Calculated properties

CaRuBH (P4/nmm, tetragonal); r²SCAN; volume per atom 14.7 Å3/atom
rock-salt LiCl (Fm-3m, cubic), at 7.5 GPa; PBEsol; computed VBM–CBM gap 6.72 eV [observed: LiCl (NaCl structure, Fm-3m) at ambient pressure: band gap = 9.4 eV]
LaSnSbO6 (P6322, hexagonal); HSE06; computed direct band gap 5.27 eV
rock-salt ScSb (Fm-3m); PBEsol; volume per atom 24.5 Å3/atom [observed: volume = 24.87 Å³/atom (diffraction)]
ThOs2SiC (Cmcm, orthorhombic); r²SCAN; formation energy -0.58 eV/atom
TaVNi2Sn2 (P63/mmc); r²SCAN; crystallographic density Dx 10.42 g/cm^3; E_coh per atom 4.89 eV/atom; density of states at the Fermi energy 0.50 per eV per atom
PbLu2Se4 (P2/m); PBEsol, Reuss's bound at 300 K; PBEsol Reuss bulk modulus KR at room temperature 45.1 GPa
CuS2(101) surface (Pnnm, orthorhombic); r²SCAN; work function Φ 5.30 eV
TiNbGe (P3m1, trigonal); PBEsol; frequency of the lowest Γ-point optical mode (negative values denote imaginary frequencies) 88.25 cm-1
InSbO4 (I41md); r²SCAN+rVV10; net magnetic moment μ 0.00 μB per atom
LiHg3 (Pm-3m, cubic); linear response in PBEsol; λe-ph 0.89
AuSb (Fm-3m, cubic); isotropic Eliashberg theory in PBEsol; superconducting transition temperature from isotropic Eliashberg theory 2.9 K
Bi2FeScO6 (P4/mmm, tetragonal); SevenNet-0 (machine-learned potential) (remark: without LO-TO splitting); highest-frequency Γ mode without LO–TO splitting 699 cm-1
TlCa2AsTe4 (Cm, monoclinic); r²SCAN+rVV10; static dielectric constant ε0 87.6
LiBGeSe4 (I-4, tetragonal); r²SCAN+D3(BJ); electron effective mass 0.71 m₀
A15 V3Ge (Pm-3n), +3% uniaxial strain along [111], other dimensions held; TPSS; computed VBM–CBM gap 0.00 eV [observed: unstrained V3Ge (Pm-3n): band gap = 0 eV (a metal, no gap)]